First-principles data

When CdCN2 (space group R-3m) (+1.6% biaxial strain in the (11-20) plane, other dimensions held) is calculated with HSE, the computed smallest direct gap is 3.549 eV, the energy relative to the unstrained cell is 5.093 meV/atom and the mean in-plane stress, positive in tension is 3.919 GPa. We ran HSE06+D3 on C13H16Ru (space group P212121) (at 2 GPa) and found that its computed smallest direct gap is 4.250 eV. We ran DFT-LDA on HfSnGe2O8 (space group Imm2) and found that its computed smallest direct gap is 1.683 eV. We ran r²SCAN on AlCuSe2 (space group #84) and found that its computed smallest direct gap is 3.142 eV. Measurements on AlCuSe2 (I-42d) find a band gap of 2.6 eV. When Ga2Al3B3N8 (space group P-6m2) is calculated with r²SCAN+D3(BJ), the computed smallest direct gap is 1.994 eV. When vacancy-ordered double perovskite Rb2SnCl6 (space group Fm-3m) is calculated with DD-PBE0, the computed smallest direct gap is 5.641 eV. In experiments on it, the optical gap is 4.42 eV (powder, diffuse reflectance). When Mg2SSe (space group P-4m2) is calculated with MN15, the computed smallest direct gap is 5.034 eV. When a 2D sheet of Ga2S3 (space group #36) (layer count 1) is calculated with HSE06+D3, the computed smallest direct gap is 3.026 eV. Experiment gives bulk Ga2S3 (Cc) a band gap of 3.2 eV. We ran BLYP on Cu3K2RbAs2 (space group #166) and found that its computed smallest direct gap is 1.386 eV. When the (11-20) facet of BiSrCsBr6 (space group #149) (15.3 Å thick) is calculated with optB88-vdW, the computed smallest direct gap is 2.790 eV. We ran r²SCAN-L on C10H5Cl2NO2 (space group #2) (external pressure of 3 GPa) and found that its computed smallest direct gap is 2.725 eV. When the (010) surface of Cd2SSe (space group Pmmn) (11.0 Å film) is calculated with HISS, the computed smallest direct gap is 1.330 eV. When In5GaP4Sb2 (space group Cm) (+0.8% biaxial strain in the (001) plane) is calculated with MS1 (remark: doubtful: the gap is so narrow that the bands may be crossed or inverted), the computed smallest direct gap is 0.026 eV. When AuCsO2 (space group #12) is calculated with r²SCAN0, the computed smallest direct gap is 3.889 eV. We ran HSE06+D3(BJ) on As2OSeS (space group #1) and found that its computed smallest direct gap is 1.488 eV. We ran r²SCAN on RbCsH4N2 (space group #6) ((001) plane strained biaxially by +3%) and found that its computed smallest direct gap is 2.431 eV. When argutite (GeO2) (under uniaxial strain of +1.6% in the [001] direction) is calculated with rSCAN, the computed smallest direct gap is 2.099 eV. In experiments on unstrained GeO2 (rutile, P42/mnm), the band gap is 4.68 eV. We ran r²SCAN on SrCu2O2 (space group I41/amd) (+2% biaxial strain in the (100) plane) and found that its computed smallest direct gap is 2.015 eV. Experiment gives SrCu2O2 (I41/amd) a band gap of 3.2 eV (p-type). We ran r²SCAN0 on ordered Mg0.5Zn0.5O (space group #156) (under biaxial strain of +2% in the (0001) plane, other dimensions fixed) and found that its computed smallest direct gap is 4.256 eV. In experiments on Mg0.5Zn0.5O (alloy, P63mc), the band gap is 4.5 eV (film). When ZnK4Sb2 (space group #166) ((10-10) plane strained biaxially by +1%) is calculated with GGA-PBEsol, the computed smallest direct gap is 0.916 eV. We ran HSE on InRbCs2F4 (space group #10) and found that its computed smallest direct gap is 4.438 eV. We ran r²SCAN0 on NbSrNO2 (space group #108) (under uniaxial strain of +0.5% in the [110] direction) and found that its computed smallest direct gap is 3.927 eV, its energy relative to the unstrained cell is 0.261 meV/atom and its uniaxial stress, positive in tension is 1.278 GPa. When unstrained NbSrNO2 (perovskite, I4/mcm) is measured, the band gap is 1.8 eV (powder, UV-vis diffuse reflectance spectroscopy). We ran evGW@r²SCAN on ordered Mg0.75Cd0.25S (space group #65) and found that its computed smallest direct gap is 3.402 eV. We ran HSE on Sn2CdBeSb4 (space group #82) and found that its computed smallest direct gap is 0.596 eV and its hole mass (harmonic mean over directions) is 0.096 m_e.